{"formula": "LaIrSi3", "sg": "I4mm", "case": "+2% biaxial strain in the (001) plane", "expt.": "unstrained LaIrSi3 (I4mm): volume 17.99 Å³/atom (diffraction)", "xc": "r2SCAN", "average volume per atom [Å³ per atom]": 18.6}
{"formula": "cubic Rb2SeCl6", "sg": "Fm-3m", "expt.": "volume 27.59 Å³/atom (diffraction)", "xc": "r2SCAN+rVV10", "average volume per atom [Å³ per atom]": 27.1}
{"formula": "MgZnSe2", "sg": "P3m1", "case": "+1% biaxial strain in the (0001) plane", "xc": "PBEsol+D3", "average volume per atom [Å³ per atom]": 24.3}
{"formula": "zinc-blende GaP", "sg": "F-43m", "expt.": "volume 20.24 Å³/atom (diffraction)", "xc": "SevenNet-0 (machine-learned potential)", "average volume per atom [Å³ per atom]": 20.9}
{"formula": "monoclinic Li3(N3)Br2", "sg": "C2/m", "xc": "r2SCAN", "average volume per atom [Å³ per atom]": 19.5}
{"formula": "monoclinic K2H2S3O11", "sg": "C2", "xc": "r2SCAN+rVV10", "average volume per atom [Å³ per atom]": 14.4}
{"formula": "hexagonal CuBr", "sg": "P6222", "expt.": "CuBr (F-43m): volume 23.03 Å³/atom (diffraction)", "xc": "r2SCAN+D4", "average volume per atom [Å³ per atom]": 20.3}
{"formula": "IrCu", "sg": "Pmmn", "xc": "r2SCAN", "average volume per atom [Å³ per atom]": 13.2}
{"formula": "rhombohedral Ni3CdGaS2", "sg": "R-3m", "xc": "r2SCAN", "average volume per atom [Å³ per atom]": 15.2}
{"formula": "orthorhombic Sr2RhIr4B4", "sg": "Fmmm", "xc": "r2SCAN", "average volume per atom [Å³ per atom]": 14.5}
{"formula": "PrRhTe", "sg": "I41md", "xc": "r2SCAN", "average volume per atom [Å³ per atom]": 24.5}
{"formula": "rhombohedral KBa(BH4)2", "sg": "R-3m", "xc": "r2SCAN+rVV10", "average volume per atom [Å³ per atom]": 11.4}
{"formula": "orthorhombic SrNiPd4As3", "sg": "Cmcm", "xc": "r2SCAN", "average volume per atom [Å³ per atom]": 17.7}
{"formula": "hexagonal NiTl", "sg": "P6/mmm", "xc": "LDA", "average volume per atom [Å³ per atom]": 17.1}
{"formula": "monoclinic K3Ag2Au7Se6", "sg": "C2/m", "xc": "HSE06", "average volume per atom [Å³ per atom]": 32.2}
{"formula": "monoclinic AlTaO4", "sg": "C2/m", "expt.": "volume 11.73 Å³/atom (diffraction)", "xc": "r2SCAN", "average volume per atom [Å³ per atom]": 11.8}
{"formula": "LaB6", "sg": "Pm-3m", "case": "-0.75% uniaxial strain along [001]", "expt.": "unstrained LaB6 (Pm-3m): volume 10.26 Å³/atom (diffraction)", "xc": "PBEsol", "average volume per atom [Å³ per atom]": 10.0}
{"formula": "tetragonal CeCo2Si2", "sg": "I4/mmm", "case": "nonmagnetic calculation", "expt.": "CeCo2Si2 (I4/mmm): volume 15.34 Å³/atom (diffraction)", "xc": "r2SCAN", "average volume per atom [Å³ per atom]": 14.9}
{"formula": "cubic AlSb", "sg": "F-43m", "expt.": "volume 28.86 Å³/atom (diffraction)", "xc": "LDA", "average volume per atom [Å³ per atom]": 28.8}
{"formula": "NaAlSiS4", "sg": "I-4", "xc": "r2SCAN", "average volume per atom [Å³ per atom]": 23.6}
{"formula": "Ba2TiSnO6", "sg": "Fm-3m", "xc": "optB86b-vdW", "average volume per atom [Å³ per atom]": 13.5}
{"formula": "hexagonal HoMnO3", "sg": "P63cm", "expt.": "volume 12.43 Å³/atom (diffraction)", "xc": "r2SCAN", "average volume per atom [Å³ per atom]": 12.2}
{"formula": "YAlSi3", "sg": "Imma", "xc": "PBEsol", "average volume per atom [Å³ per atom]": 17.0}
{"formula": "O1-NiO2", "sg": "P-3m1", "xc": "r2SCAN+rVV10", "average volume per atom [Å³ per atom]": 9.6}
{"formula": "zinc-blende InP", "sg": "F-43m", "case": "ε_[001] = -3%, uniaxial", "expt.": "unstrained InP (F-43m): volume 25.03 Å³/atom (diffraction)", "xc": "SCAN", "average volume per atom [Å³ per atom]": 25.2}
{"formula": "tetragonal RuPd", "sg": "P4/mmm", "xc": "PBE", "average volume per atom [Å³ per atom]": 14.5}
{"formula": "monoclinic Rb2TlLuF6", "sg": "Pc", "xc": "HSE06", "average volume per atom [Å³ per atom]": 21.1}
{"formula": "monoclinic ZnTeO4", "sg": "P2/c", "xc": "PBEsol", "average volume per atom [Å³ per atom]": 11.2}
{"formula": "CsScH2As2O8", "sg": "P21/c", "expt.": "volume 13.90 Å³/atom (293 K, diffraction)", "xc": "r2SCAN+rVV10", "average volume per atom [Å³ per atom]": 13.6}
{"formula": "alpha-Zr", "sg": "P63/mmc", "case": "at 4.5 GPa", "expt.": "Zr (P63/mmc) at ambient pressure: volume 23.28 Å³/atom (diffraction)", "xc": "PBEsol", "average volume per atom [Å³ per atom]": 21.5}
{"formula": "orthorhombic Er3Cu4Si4", "sg": "Immm", "xc": "PBE", "average volume per atom [Å³ per atom]": 16.6}
{"formula": "Sr2PtSiC6", "sg": "P-6m2", "xc": "PBEsol", "average volume per atom [Å³ per atom]": 14.6}